Simulation summary

Formula	Space group	System	Theory	Theoretical E_gap [eV]	lab value
MgZrAg	-	(110) film, about 12 Å thick (on the ordered crystal's own axes), with Au for the outermost Ag	HSE06 hybrid DFT	0.00	-
orthorhombic Ag-Ni compound Ag₄Ni	No. 69	-	r2SCAN meta-GGA	0.00	-
orthorhombic Si	No. 17	-	r2SCAN meta-GGA	1.04	Si (phase not stated): band gap 1.1 eV (indirect, bulk)
tetragonal lead aluminum tantalum oxide Pb₂AlTaO₆	No. 123	constrained to the Pb₂FeTaO₆ lattice	evGW@r2SCAN	3.38	-
monoclinic C₉H₁₂N₄O₂S	No. 12	-	HSE06 hybrid DFT	3.74	-
orthorhombic Ca-Mg-Ni compound Ca₂MgNi₂	No. 71	(1 0 0)-oriented surface, 12.4 Å thick	vdW-DF-cx	0.00	-
monoclinic Mg₃Zn₂STe₄	No. 8	-	evGW0@r2SCAN	3.25	-
trigonal rubidium thallium calcium chloride RbTlCaCl₆	No. 149	-	HSE06 hybrid DFT	3.75	-
tetragonal ordered Y₄Sn₂.₅Ge₀.₅	No. 82	-	HSE06 hybrid DFT	0.00	-
orthorhombic cesium copper tantalum selenide Cs₂CuTaSe₄	No. 70	-	HSE06 with spin-orbit coupling	2.83	-
tetragonal Pt-Zn compound PtZn₃	No. 139	-	HSE06 hybrid DFT	0.00	-
rhombohedral sodium lithium calcium phosphide Na₂Li₂CaP₂	No. 166	-0.8% [11̄00] uniaxial strain	RS-DDH	2.05	-
Nb2W5	R-3m	-	mBEEF	0.00	-
rhombohedral Sr-Ca-Pd-Al compound SrCaPdAl	No. 160	-	r2SCAN+rVV10	0.00	-
orthorhombic SnH₃BrClF	No. 62	-	vdW-DF-cx	2.53	-
orthorhombic mercury cadmium telluride HgCd₂Te₃	No. 44	-	HSEsol	0.96	-
V14Mo14PoO76	R3	-	HSE06 hybrid DFT	1.08	-
trigonal titanium tin sulfide TiSn₂S₆	No. 162	-	r2SCAN+rVV10	0.35	-
trigonal ordered PtSe₁.₇₅S₀.₂₅	No. 156	-	rev-vdW-DF2	0.00	-
cotunnite-type SnCl₂	-	-	r2SCAN+rVV10	3.39	band gap 3.9 eV (300 K, diffuse reflectance)
monoclinic Cd₂Sn₂PSb₃	No. 5	-	MS-PBEl	0.00	-
Ba2La2Cu2Se3S3	Pm	-	DFT (PBEsol)	0.71	-
tetragonal Y-Rh-Bi compound YRhBi₂	No. 139	-	HSE06 hybrid DFT	0.00	-
rocksalt RbCl	-	-	HSE06+D3	6.42	band gap 8.5 eV (NaCl structure)
MgCdZn2Se4	I-4	-	r2SCAN+rVV10	1.95	-
monoclinic Sr₂AlS₈O₂₈	No. 14	-	r2SCAN meta-GGA	0.00	-
rhombohedral lithium chromium vanadium oxide LiCr₂VO₆	No. 146	-	HSE06 hybrid DFT	2.52	-
monoclinic Na₄HClBr₂	No. 10	-	HSE06 hybrid DFT	4.96	-
monoclinic C₅H₃ClN₆Pd	No. 15	-	r2SCAN+rVV10	2.67	-
triclinic Pd-Au-Zn compound Pd₂Au₃Zn	No. 2	-	r2SCAN meta-GGA	0.00	-
cubic Mg-Hf-Ag-Au compound MgHfAgAu	No. 216	-	HSE06 hybrid DFT	0.00	-
monoclinic cesium cerium plutonium selenide Cs₂CePuSe₄	No. 10	-	HSE06 hybrid DFT	2.45	-